Simulation summary

Compound, Space group, Theory, Result, measured
rocksalt hafnium carbide, -, r²SCAN, average linear coefficient of thermal expansion (CTE) at 100 K 2.7 ×10⁻⁶ K⁻¹; average linear coefficient of thermal expansion (CTE) at 200 K 4.5 ×10⁻⁶ K⁻¹; average linear coefficient of thermal expansion (CTE) at 300 K 5.6 ×10⁻⁶ K⁻¹; average linear coefficient of thermal expansion (CTE) at 400 K 6.2 ×10⁻⁶ K⁻¹; average linear coefficient of thermal expansion (CTE) at 500 K 6.5 ×10⁻⁶ K⁻¹; average linear coefficient of thermal expansion (CTE) at 700 K 6.8 ×10⁻⁶ K⁻¹, "linear thermal expansion coefficient 6.3 10⁻⁶/K (ceramic, mean up to the given temperature)"
YScO3, Pnma, r²SCAN, average linear coefficient of thermal expansion (CTE) at 1000 K 9.1 ×10⁻⁶ K⁻¹; average linear coefficient of thermal expansion (CTE) at 1300 K 9.2 ×10⁻⁶ K⁻¹, -
tetragonal copper cadmium germanium selenide, -, r²SCAN, average linear coefficient of thermal expansion (CTE) at 1000 K 10.3 ×10⁻⁶ K⁻¹; average linear coefficient of thermal expansion (CTE) at 1300 K 10.3 ×10⁻⁶ K⁻¹, -
Ba5 Bi3, P63/mcm, r2SCAN+rVV10, average linear coefficient of thermal expansion (CTE) at 100 K 17.6 ×10⁻⁶ K⁻¹; average linear coefficient of thermal expansion (CTE) at 200 K 18.5 ×10⁻⁶ K⁻¹; average linear coefficient of thermal expansion (CTE) at 300 K 18.7 ×10⁻⁶ K⁻¹; average linear coefficient of thermal expansion (CTE) at 400 K 18.8 ×10⁻⁶ K⁻¹, -
Mo (molybdenum), Im-3m, r²SCAN, average linear coefficient of thermal expansion (CTE) at 100 K 2.9 ×10⁻⁶ K⁻¹; average linear coefficient of thermal expansion (CTE) at 200 K 4.6 ×10⁻⁶ K⁻¹; average linear coefficient of thermal expansion (CTE) at 300 K 5.1 ×10⁻⁶ K⁻¹; average linear coefficient of thermal expansion (CTE) at 400 K 5.2 ×10⁻⁶ K⁻¹; average linear coefficient of thermal expansion (CTE) at 500 K 5.3 ×10⁻⁶ K⁻¹; average linear coefficient of thermal expansion (CTE) at 700 K 5.4 ×10⁻⁶ K⁻¹, linear thermal expansion coefficient 4.9 10⁻⁶/K (fiber)
ordered CdTe0.875Se0.125, F-43m, r2SCAN+rVV10, average linear coefficient of thermal expansion (CTE) at 1000 K 4.9 ×10⁻⁶ K⁻¹; average linear coefficient of thermal expansion (CTE) at 1300 K 4.9 ×10⁻⁶ K⁻¹, -
β-tungsten monoboride, Cmcm, r²SCAN, average linear coefficient of thermal expansion (CTE) at 1000 K 7.1 ×10⁻⁶ K⁻¹; average linear coefficient of thermal expansion (CTE) at 1300 K 7.2 ×10⁻⁶ K⁻¹, -
rhombohedral bismuth selenide, -, r2SCAN+rVV10, average linear coefficient of thermal expansion (CTE) at 100 K 12.5 ×10⁻⁶ K⁻¹; average linear coefficient of thermal expansion (CTE) at 200 K 14.1 ×10⁻⁶ K⁻¹; average linear coefficient of thermal expansion (CTE) at 300 K 14.5 ×10⁻⁶ K⁻¹; average linear coefficient of thermal expansion (CTE) at 400 K 14.6 ×10⁻⁶ K⁻¹; average linear coefficient of thermal expansion (CTE) at 500 K 14.7 ×10⁻⁶ K⁻¹; average linear coefficient of thermal expansion (CTE) at 700 K 14.7 ×10⁻⁶ K⁻¹, "linear thermal expansion coefficient 13.67 10⁻⁶/K (at 270 K, by x-ray diffraction, on a powder)"